PdCo2Nb (#166) / DFT (r2SCAN) / density: 9.94 g/cm³ / energy above competing phases: 78 meV/atom / cohesive energy: 5.11 eV/atom / states at Fermi level: 0.51 per eV per atom
Ga3Zn4AgBa2 (#115), neutral gallium vacancy defect, 2g position, fractional coordinates 0, 0.5, 0.63, Ga-rich chemical potential / DFT (r2SCAN) / formation energy: 1.29 eV
ZnTe (F-43m), Sb on Te's site, in the growth that favours it most / r²SCAN+rVV10 with HSE06 band edges (remark: further charges may be stable) / formation energy with Fermi level at valence band top (charge 0): 0.75 eV / formation energy with Fermi level at valence band top (charge -1): 1.29 eV
ZnGeAs2(110) [I-42d]/Ge(110) [Fd-3m] junction / r²SCAN+rVV10 with HSE06 band edges (remark: not checked against measurements) / valence offset (film less substrate): -0.47 eV / conduction offset (film less substrate): -0.12 eV
Co5ZrSc4 (#123) / DFT (r2SCAN) / unscreened plasma energy of free electrons: 4.26 eV / least unscreened plasma energy over polarisations: 4.12 eV / lowest plasmon: 13.81 eV / sunlight absorbed by an opaque piece: 50 % / daylight through a 10 nm film: 24 % / width of hyperbolic range: 0.00 eV
In4Y3Ca (#166) / DFT (r2SCAN) / states at the Fermi level per eV per atom of its element (Ca 3d): 0.43 / states at the Fermi level per eV per atom of its element (Y 4d): 0.72 / states at the Fermi level per eV per atom of its element (In 5s): 0.053 / states at the Fermi level per eV per atom of its element (In 5p): 0.24
Cu2AsSe3 (Fdd2) / DFT (r2SCAN) / plasma frequency: 1.65 eV / rms Fermi velocity: 1.94 ×10⁵ m/s / resistivity times mean free path: 40.5 ×10⁻¹⁶ Ω m² / lowest plasma frequency: 1.10 eV / highest plasma frequency: 2.07 eV / resistivity times mean free path along best axis: 29.2 ×10⁻¹⁶ Ω m²
CoTl3Rb3F8 (#166) / hybrid DFT (HSE06) / sizes of the largest moments within atomic spheres (Co): 2.68 μB
AlW (#141) / DFT (PBEsol) / resistivity at 300 K: 23.9 μΩ cm
V2O9Se2 (#14), tungsten at the vanadium position, reduced coordinates (0.04, 0.17, 0.43), position 4e / r²SCAN+rVV10 with HSE06 band edges (remark: further charges may be stable) / transition level above valence band (+1/0): 2.42 eV / transition level below conduction band (+1/0): 0.89 eV
Rb3(B12H12)Cl (R-3m) / DFT (r2SCAN) / field gradient Vzz (Rb): -2.77 ×10²¹ V/m² / field gradient's asymmetry (Rb): 0.13 / quadrupole coupling size (Rb): 8.93 MHz / highest NQR line (Rb): 4.48 MHz / field gradient Vzz (Cl): -0.51 ×10²¹ V/m² / field gradient's asymmetry (Cl): 0.00
NiIr4 (#166), biaxially strained by -3% in the (0001) plane / r²SCAN+rVV10 / density of states within about 0.2 eV of the Fermi level: 1.067 states/eV per atom / energy relative to the unstrained cell: 66.60 meV/atom / mean in-plane stress, positive in tension: -28.30 GPa
TiInTl2Br6 (#2) / hybrid DFT (HSE06) / calculated band gap: 2.27 eV
GaFeMoC (#164) / DFT (r2SCAN) / field gradient Vzz (Ga): -11.3 ×10²¹ V/m² / field gradient's asymmetry (Ga): 0.01 / quadrupole coupling size (Ga): 46.9 MHz / highest NQR line (Ga): 23.5 MHz
Sn2Pb3S3Se2 (#160), under an applied pressure of 2 GPa / N12 / lowest optical phonon at the zone centre (negative if imaginary): 23.03 cm⁻¹
monolayer GaS on Cu(110) / r²SCAN+rVV10 with HSE06 band edges (remark: this method failed a lab check: a barrier's change between two contacts, against spectra) / electron barrier: 0.518 eV / hole barrier: 2.756 eV
dhcp yttrium (#194) / DFT (r2SCAN) / log moment slope with log volume: 0.75 / hydrostatic bulk modulus: 39.0 GPa [observed: Y (hexagonal, P63/mmc): bulk modulus 41.2 GPa]
AlB2-type hafnium diboride (#191), ε_[11-20] = +1.5%, uniaxial / DFT (PBEsol) / density of states within about 0.2 eV of the Fermi level: 0.097 states/eV per atom / energy relative to the unstrained cell: 3.875 meV/atom / uniaxial stress, positive in tension: 8.482 GPa
In4PBiSb2 (Amm2) / DFT (r2SCAN) / lowest optical phonon at the zone centre (negative if imaginary): 21.19 cm⁻¹
β-cobalt aluminide / MACE-MPA-0 (a learned potential that was trained on PBE), at its own relaxed structure and not DFT's / volume: 11.6 Å³ per atom
La2Mo3O12 (C2/c) / DFT (r2SCAN) / rms displacement at 298 K (La, a): 0.082 Å / rms displacement at 298 K (La, b): 0.085 Å / rms displacement at 298 K (La, c): 0.085 Å / rms displacement at 298 K (Mo, a): 0.088 Å / rms displacement at 298 K (Mo, b): 0.107 Å / rms displacement at 298 K (Mo, c): 0.084 Å
perovskite cadmium titanate (#62), uniaxial [001] strain of +1.6%, laterally clamped / evGW0@r²SCAN / calculated smallest direct gap: 3.795 eV / median energy of the optical transitions: 6.973 eV [observed: unstrained CdTiO3 (Pnma): band gap 2.8 eV (powder, diffuse reflectance)]
Bi3Pt (#11) / r²SCAN+rVV10 / states at Fermi level with spin-orbit coupling: 0.38 per eV per atom
SeO2Cl2 (#43) / HSE06+D3(BJ) / calculated band gap: 4.24 eV